First-principles data

MACE-MPA-0 (machine-learned potential) predicts that ZnIrFeHf [F4̄3m, #216] has a longitudinal speed of sound in a polycrystal of 4.333 km/s, a transverse speed of sound in a polycrystal of 2.182 km/s and an elastic Debye temperature of 295.0 K.
HSE06 on a learned potential's paths gives interstitial P diffusion in Cd₄NaP₃ [R3̄m, #166] (path: the easiest) a migration barrier of 0.94 eV.
r2SCAN+U predicts that V₄In₃CuO₁₆ [P2/m, #10] has a largest atomic moment of 1.03 μB, a magnetisation of 0.00 T and a lead of parallel spins over the best other order of -4 meV per magnetic atom.
r²SCAN predicts that InIrZr₂ [P4/mmm, #123] has an electrons per atom (filled shells, In 5p) of 2.4 and a band centre from the Fermi level (filled shells, In 5p) of -2.64 eV.
GGA-PBEsol predicts that NbTi₂W₆Ta₃ [Immm, #71] (remark: without LO-TO splitting) has a highest zone-center phonon frequency of 280 cm⁻¹.
r2SCAN+rVV10 gives CrSe₂ [R3m, #160] a bulk over shear modulus of 1.69, a longitudinal sound speed of 3.44 km/s, a transverse sound speed of 1.98 km/s, a mean sound speed of 2.20 km/s, a Debye temperature of 240 K and a minimum lattice thermal conductivity of 0.55 W/(m K).
r2SCAN+U shifted to the HSE06 gap predicts that V₂O₃F [Cmcm, #63] has a calculated onset above band gap of 0.01 eV, an onset of direct absorption at 10 per μm of 2.80 eV, a direct absorption at 589 nm of 0.00 per μm and an efficiency of an ideal solar cell 0.5 μm thick by direct absorption of 8.6 %.
HSE06 gives CsO₂ [C2/m, #12] a calculated band gap of 2.07 eV.
r2SCAN + SOC gives holes in CdGeN2 [I-42d] (remark: The undoped crystal's own electrons and holes change the coefficient by 10 μV/K or more up to 10¹⁸ per cm³ at 900 K, and the second set's often at heavier doping and lower temperature too. Those values hang on the gap, and on giving electrons and holes the same relaxation time. r2SCAN usually makes a gap too narrow. HSE06 gives these bands a gap of 2.03 eV) a highest power factor over relaxation time (300 K) of 41 ×10¹⁰ W/(m K² s), a highest power factor over relaxation time (600 K) of 69 ×10¹⁰ W/(m K² s) and a highest power factor over relaxation time (900 K) of 76 ×10¹⁰ W/(m K² s).
r2SCAN+rVV10 predicts that La₇BCl₁₂ [R3̄, #148] has a field gradient Vzz (B) of 0.19 ×10²¹ V/m², a field gradient's asymmetry (B) of 0.00, a quadrupole coupling size (B) of 0.188 MHz and a highest NQR line (B) of 0.094 MHz.
r2SCAN+rVV10 predicts that MnSe₂ [R3̄m, #166] has a field gradient Vzz (Mn) of 0.10 ×10²¹ V/m², a field gradient's asymmetry (Mn) of 0.09, a quadrupole coupling size (Mn) of 0.832 MHz, a highest NQR line (Mn) of 0.249 MHz, a field gradient Vzz (Se) of -2.08 ×10²¹ V/m² and a field gradient's asymmetry (Se) of 0.02.
r2SCAN + SOC gives free carriers (electrons) in WMgYNaO₆ [P2₁, #4] (remark: The electrons are so heavy that they may hop rather than move in bands, which the calculation assumes) a Seebeck coefficient at 900 K (doping 1e+18 per cm³) of -833 μV/K, a Seebeck coefficient at 900 K (doping 1e+19 per cm³) of -635 μV/K, a Seebeck coefficient at 900 K (doping 1e+20 per cm³) of -437 μV/K and a Seebeck coefficient at 900 K (doping 1e+21 per cm³) of -239 μV/K.
PET-OMAD-S (machine-learned potential) gives GaAl₂ZnLa [I4mm, #107] an elastic constant C44 of 42.36 GPa, a Poisson's ratio (Hill average) of 0.277, a longitudinal speed of sound in a polycrystal of 4.657 km/s, a transverse speed of sound in a polycrystal of 2.585 km/s and an elastic Debye temperature of 319.5 K.
r2SCAN + SOC gives Ba₅As₂O₂ [Ima2, #46] a undoped Seebeck coefficient (900 K) of -486 μV/K.
HSE06 gives Ca2Pb [Pnma] a calculated band gap of 0.37 eV. In experiments on it, the band gap is 0.46 eV (temperature dependence of resistivity).
r²SCAN gives B2 AlSc an interband ε2 (3 eV) of 13 and an interband ε2 (5 eV) of 5.5.
GGA-PBEsol predicts that SnPd₆Nb [P4/mmm, #123] has a lowest optical phonon at the zone centre (negative if imaginary) of 92.90 cm⁻¹, a resistivity from phonons at 300 K (in the basal plane) of 35.45 μΩ cm, a resistivity from phonons at 300 K (along c) of 35.91 μΩ cm, an electron-phonon coupling constant λ of 0.261 and an electrons' mean free path at 300 K of 6.464 nm.
r²SCAN gives Pd₅Hf [C2/m, #12] a reflectance (450 nm) of 57 %, a reflectance (550 nm) of 54 %, a reflectance (633 nm) of 55 % and a reflectance (650 nm) of 55 %.
optPBE-vdW predicts that C₁₀H₁₀Cl₂HgN₆O₂ [P1̄, #2] (at 1.5 GPa) has a volume of 10.5 Å³ per atom. When C10H10Cl2HgN6O2 (P-1) at ambient pressure is measured, the volume is 11.54 Å³/atom (298 K, diffraction).
r2SCAN+rVV10 predicts that I4/mmm La2BiO2(103) on Fm-3m Ir(111) has a work of separation of 2.27 J/m², a shortest distance across of 2.15 Å and a contact potential of -2.17 eV.
r²SCAN predicts that ordered SrIn₀.₅Ga₁.₅ [Fmmm, #69] has a colour CIELAB (L*) of 71, a colour CIELAB (a*) of 13, a colour CIELAB (b*) of 5 and a colour CIELAB (C*) of 14.
HSE06 predicts that a neutral Bi antisite on the Sr site (3-fold site) in Bi₅PtSr₈ [I4̄, #82] (supercell size: 28 atoms, reference: pure elements) (remark: doubtful: it includes the strain energy of another functional's geometry) has a formation energy of 1.55 eV.
LDA predicts that Pd₃Fe [Pmmn, #59] (↑↑↓↓ spin order) has a largest spin moment on one atom of 3.203 μB and an energy relative to the parallel start of 87.41 meV per Fe atom. In the lab, Pd3Fe (Pm-3m) shows an ordered moment of 3 μB (for Fe, neutron diffraction).
r²SCAN gives Ni3Pd12Zn [P4/mmm] a net magnetic moment of 0.39 μB per atom.